Calculated properties

ReGd$_2$B$_6$ (#51) by PBE => volume 11.0 Å³ per atom
AlLaGe (#129) by PET-OMat-S (machine-learned potential) => volume 23.3 Å³ per atom; vs expt.: AlLaGe (I41md): volume 23.23 Å³/atom (diffraction)